First-principles data

CaMg₃Se₄ [Cm], uniaxially strained by -3.6% along [010], zero transverse strain / LDA / calculated band-gap energy: 2.3 eV
Ag₂TaV₂Se₆ [C2/m] / HSE06 / calculated band-gap energy: 0.8 eV
MgSiO3 post-perovskite [Cmcm], at 1.5 GPa / PBEsol / calculated band-gap energy: 4.9 eV; vs measured: MgSiO3 (enstatite, Pbca) at ambient pressure: band gap = 8.8 eV (300 K, normal-incidence specular reflectance)
Cu₃(TeO₃)Cl₃ [P1̄] / HSE06 / calculated band-gap energy: 1.8 eV
Cu₃N [Pm3̄m] / HISS / calculated band-gap energy: 1.3 eV; vs measured: band gap = 1.75 eV
SrPb2Br6 [R-3m] / HSE06 / calculated band-gap energy: 3.3 eV
LiBa₂AgP₂ [P6̄m2] / HSE06 / calculated band-gap energy: 1.1 eV
MgBeSn2As4 [I-4] / GW (G0W0@r2SCAN) / calculated band-gap energy: 1.4 eV
Ba₈Cu₃In₄N₅ [Immm] / HSE06 / calculated band-gap energy: 0.0 eV
BaSr4Ca8 [C2/m], (100) surface, 18.9 Å film / HSEsol / calculated band-gap energy: 0.0 eV
SrLaAl3O7 [Cmm2] / GW (G0W0@r2SCAN) / calculated band-gap energy: 7.2 eV
RbErBeCl₆ [P3] / HSE06 (remark: 4f levels left out) / calculated band-gap energy: 6.2 eV
LiTl₂TiCl₆ [C2/m] / HSE06 / calculated band-gap energy: 2.7 eV
FrMo₃O₈ [P3̄m1] / HSE06 / calculated band-gap energy: 2.2 eV
Pb4Sn2S2TeSe3 [C2] / HSE12 / calculated band-gap energy: 0.7 eV
KAlTi₂O₆ [C2/c] / HSE06 / calculated band-gap energy: 5.0 eV
beta-GaS / HSE06 / calculated band-gap energy: 2.4 eV; vs measured: band gap = 2.53 eV
CaMg₂Sb₂ [P3̄m1] / GW (G0W0@r2SCAN) / calculated band-gap energy: 1.8 eV
Rb₂CrCl₃F [Immm] / HSE06 / calculated band-gap energy: 2.7 eV
LaCuNb2O7Br [P4/mmm] / HSE06 / calculated band-gap energy: 1.8 eV
InGaS2Se [Cm] / LDA (remark: doubtful: the gap is so narrow that the bands may be crossed or inverted) / calculated band-gap energy: 0.1 eV
AlGa3O6 [R3], +3% biaxial strain in the (0001) plane / GW (G0W0@PBE) / calculated band-gap energy: 4.7 eV; vs measured: Al0.5Ga1.5O3 (alloy, monoclinic beta, C2/m): band gap = 5.15 eV (film, XPS energy loss onset)
Ru₂CuAl₃ [P3m1] / PBEsol+DMFT / calculated band-gap energy: 0.0 eV
YNiAl₅ [P4/mmm] / r2SCAN / calculated band-gap energy: 0.0 eV
Ag₂HgGeSeS₃ [Cm] / G0W0 with spin-orbit coupling / calculated band-gap energy: 1.0 eV
Sr₂Ti₃O₈ [C2/m] / DD-r2SCANH with spin-orbit coupling / calculated band-gap energy: 5.4 eV
Sc₂CoNiZn₂ [Pmma], 2:2 superlattice / WC / calculated band-gap energy: 0.0 eV
ullmannite-type PdSbS / HSE06 / calculated band-gap energy: 0.0 eV
CaLu₂O₄ [Pnma] / GW (G0W0@r2SCAN) / calculated band-gap energy: 6.2 eV
La₄AsP₂O [Cmcm] / r2SCAN+rVV10 / calculated band-gap energy: 0.0 eV
Sc₃Au₄Zn₂ [Amm2] / r2SCAN / calculated band-gap energy: 0.0 eV
MnTiF₆ [Fm3̄m] / GW (G0W0@r2SCAN) / calculated band-gap energy: 4.6 eV